Simulation summary

When WRu (P42/mmc) is calculated with HSE06 hybrid DFT, the mean atomic volume is 15 Å3/atom.
When PdGdSb (P6<sub>3</sub>mc, no. 186) is calculated with r2SCAN meta-GGA, the mean atomic volume is 23 Å3/atom.
We ran r2SCAN meta-GGA on In<sub>2</sub>Y<sub>4</sub>O<sub>9</sub> (P2<sub>1</sub>/c, no. 14) and found that its mean atomic volume is 15 Å3/atom.
When Re<sub>4</sub>AgO<sub>8</sub>F<sub>13</sub> (C2, no. 5) is calculated with r2SCAN+rVV10, the mean atomic volume is 13 Å3/atom.
When Ni<sub>4</sub>HfMg (F-43m, no. 216) (biaxial ε<sub>∥</sub> = -3.6%, (001) plane) is calculated with PET-MAD-S 1.6 (machine-learned potential), the mean atomic volume is 12 Å3/atom.
We ran MACE-MPA-0 (machine-learned potential) on NaKRbSb (F-43m, no. 216) and found that its mean atomic volume is 35 Å3/atom.
We ran HSE06 hybrid DFT on SnSe (tin selenide) (P2<sub>1</sub>/m, no. 11) (at 1.5 gigapascals) and found that its mean atomic volume is 29 Å3/atom. In the lab, SnSe (Fm-3m) at ambient pressure shows a volume of 27.27 Å³/atom (diffraction).
When InTaHf<sub>2</sub> (P4/mmm, no. 123) is calculated with PET-OMat-S (machine-learned potential), the mean atomic volume is 21 Å3/atom.
We ran r2SCAN meta-GGA on Ga<sub>2</sub>NbTi<sub>3</sub>C<sub>2</sub> (P3m1, no. 156) and found that its mean atomic volume is 14 Å3/atom.
When a random alloy of PtTe0.48Se1.52 (P-3m1) is calculated with r2SCAN+rVV10, the mean atomic volume is 22 Å3/atom.
We ran r2SCAN meta-GGA on MoCs<sub>2</sub>As<sub>2</sub>O<sub>9</sub> (P-1, no. 2) and found that its mean atomic volume is 18 Å3/atom.
When SbAs3O4F4 (P1) is calculated with SevenNet-l3i5+D3(BJ) (machine-learned potential), the mean atomic volume is 17 Å3/atom.